DFT results

C2NiSr in Amm2, electron transport / r²SCAN + spin-orbit coupling (remark: The undoped crystal's own electrons and holes change the coefficient by 10 μV/K or more up to 10¹⁹ per cm³ at 300 K, up to 10²⁰ at 600 K and up to 10²⁰ at 900 K, and the second set's often at heavier doping and lower temperature too. Those values hang on the gap, and on giving electrons and holes the same relaxation time. r2SCAN usually makes a gap too narrow. HSE06 gives these bands a gap of 0.51 eV) / Seebeck coefficient at 600 K and a carrier concentration of 1e+18 cm⁻³ -44 uV/K / Seebeck coefficient at 600 K and a carrier concentration of 1e+19 cm⁻³ -65 uV/K / Seebeck coefficient at 600 K and a carrier concentration of 1e+20 cm⁻³ -194 uV/K / Seebeck coefficient at 600 K and a carrier concentration of 1e+21 cm⁻³ -122 uV/K
OSb3Sr5 in I4/mcm / r²SCAN+rVV10 / ab-plane effective electron mass 0.74 m₀ / conduction-band effective mass along c 34 m₀
Cd3Mg2S4Te in I-4m2 / r²SCAN+rVV10 / mean force-constant self-term for Mg 106 N/m / mean force-constant self-term for Cd 93 N/m / mean force-constant self-term for Te 123 N/m / mean force-constant self-term for S 122 N/m
Cu2In3La2 in C2/m / r²SCAN / maximum ρλ over the transport axes 27.1 ×10⁻¹⁶ Ω m²
non-crystalline 43.4ZnO–36.1SnO2–17.5Ga2O3–3In2O3 (mol%) / r²SCAN+rVV10 (remark: a learned potential made the glass) / average BEC of Ga 3.00 e / average BEC of In 3.26 e / average BEC of O -2.05 e / average BEC of Sn 3.96 e / average BEC of Zn 2.17 e
ZrSi2-type HfSi2, +0.5% biaxial strain in the (010) plane / LDA (VWN) / calculated band gap 0.00 eV [experimental value: unstrained HfSi2 (Cmcm): band gap 0 eV (metallic, no gap)]
K3LiMg2Cl8 in P-3m1 / r²SCAN+rVV10 / ab-plane effective electron mass 0.47 m₀ / conduction-band effective mass along c 0.45 m₀
beta-PbO in Pbcm, Sr on Pb's site, in the growth that favours it most / r²SCAN+rVV10 with HSE06 band edges / formation energy (E_F = E_g/2) 0.48 eV
CuO4PTl in C2/c, at 600 K / r²SCAN / lattice heat conductivity 0.76 W/m-K / lattice contribution to thermal conductivity in the isotopically pure limit 0.76 W/m-K / lattice thermal conductivity at a grain size of 100 nm 0.74 W/m-K / phonon thermal diffusivity D_ph 0.31 mm²/s / heat capacity at constant volume (C_v) 2.47 MJ/(m³ K) / heat-capacity-weighted anharmonic linewidth (% of frequency) 7.8
BaCdIn3 in I-4m2, -1% uniaxial strain along [100] / r²SCAN (remark: without LO-TO splitting) / highest optical phonon frequency at Γ 158 cm^-1
Cu2MgSSe3Si in P1, P1 order with 50% unlike pairs / PBEsol / formation energy from the elements -0.56 eV per atom
Gd5Fe2B6 in R-3m, (10-11) surface, ending in half a plane of B over Gd, Gd, 2 B and Fe / r²SCAN / mean tensile surface stress (τ_11 + τ_22)/2 1.9 N/m
CuGdO2 in R-3m / SevenNet-l3i5 (machine-learned potential) / formation energy from the elements -2.34 eV per atom
Ba3H2O5Sc2 in I4/mmm, at 600 K / r²SCAN / phonon frequency at 50% of cumulative κ_lat (grain size 100 nm) 62 cm^-1 / phonon frequency at 90% of cumulative κ_lat (grain size 100 nm) 331 cm^-1
Bi5S8 in F-43m, (211) surface / r²SCAN+rVV10 / specific surface energy 0.32 J m-2
PbMnIn2I6 in R3 / r²SCAN+U+rVV10 / formation energy from the elements -0.61 eV per atom
Mg2P2Pd3 in C2/m / r²SCAN / elastic modulus c11 133 GPa / elastic modulus c12 94.9 GPa / elastic modulus c13 81.8 GPa / elastic modulus c22 163 GPa / elastic modulus c23 100 GPa / elastic modulus c33 237 GPa
rutile IrO2 / r²SCAN+rVV10 / mean atomic volume 10.5 A^3/atom [experimental value: volume 10.68 Å³/atom (diffraction)]
S4Se2Ta2V in R3m / r²SCAN+rVV10 / formation energy from the elements -1.09 eV per atom
Al2Br8KTl in R-3 / r²SCAN+rVV10 / in-plane (ab) hole effective mass 12 m₀ / m_h* along c 4.7 m₀
CuLaO3 in Pbcm / r²SCAN / magnitude of the Cu quadrupole coupling constant 51.5 MHz / highest Cu NQR frequency 25.8 MHz
Ag2GeHgS2Se2 in Fmm2 / r²SCAN + spin-orbit coupling (remark: The undoped crystal's own electrons and holes change the coefficient by 10 μV/K or more up to 10¹⁸ per cm³ at 300 K, up to 10¹⁹ at 600 K and up to 10²⁰ at 900 K, and the second set's often at heavier doping and lower temperature too. Those values, of which some even have their sign reversed, hang on the gap, and on giving electrons and holes the same relaxation time. r2SCAN usually makes a gap too narrow. HSE06 gives these bands a gap of 0.82 eV) / intrinsic c-axis conductivity normalised by the relaxation time τ at 300 K 0.016 ×10¹⁸ per Ω m s / intrinsic c-axis conductivity normalised by the relaxation time τ at 600 K 0.39 ×10¹⁸ per Ω m s / intrinsic c-axis conductivity normalised by the relaxation time τ at 900 K 1.3 ×10¹⁸ per Ω m s
Ba3Ga2Pt4 in C2/m / r²SCAN / imaginary part of the dielectric constant due to interband transitions at 0.5 eV 61 / imaginary part of the dielectric constant due to interband transitions at 0.75 eV 35 / imaginary part of the dielectric constant due to interband transitions at 1 eV 22 / imaginary part of the dielectric constant due to interband transitions at 1.25 eV 13 / imaginary part of the dielectric constant due to interband transitions at 1.5 eV 11 / imaginary part of the dielectric constant due to interband transitions at 2 eV 13
O6Pb2TiZr in Cm, hole transport / HSE06 + spin-orbit coupling / Seebeck coefficient at 600 K and a carrier concentration of 1e+18 cm⁻³ 544 uV/K / Seebeck coefficient at 600 K and a carrier concentration of 1e+19 cm⁻³ 348 uV/K / Seebeck coefficient at 600 K and a carrier concentration of 1e+20 cm⁻³ 175 uV/K / Seebeck coefficient at 600 K and a carrier concentration of 1e+21 cm⁻³ 97 uV/K
Zr4InC2Te in P-6m2 / r²SCAN / bulk modulus B_0 131 GPa
CuAu-type In0.5Ga0.5As(100) / HSE06, as a correction to r²SCAN+rVV10 / surface ionisation energy calculated with HSE06 5.17 eV / EA (HSE06, most stable surface) 4.46 eV
Cu2O4Y in I4_1/a / r²SCAN / mean atomic volume 10.8 A^3/atom
Sb2Se3 in P2_1/m / r²SCAN+rVV10 / average partial charge on antimony by Bader partitioning 0.99 e / average partial charge on selenium by Bader partitioning -0.66 e
non-crystalline Y40O60, C atom occupying an O site / HSE06 (remark: this method failed its lab check; a learned potential made the glass) / standard deviation of the (0/-2) charge transition level above the VBM across sites 0.16 eV / standard deviation of the (+1/-2) charge transition level above the VBM across sites 0.15 eV
NbSeS in P-3m1, P-3m1 order with 12% unlike pairs / PBEsol+DMFT / calculated band gap 0.00 eV
CuGaLaO5Sr in Cm / r²SCAN / magnetization M 0.00 μB per atom
NY in P6_3/mmc / r²SCAN / Froehlich coupling parameter of the electron polaron 1.11 / conduction-band polaron binding energy 70 meV / electron effective mass including polaronic renormalisation 0.47 m₀ / hole Fröhlich coupling constant 1.22 / hole polaron stabilization energy 78 meV / effective mass of the hole polaron 0.55 m₀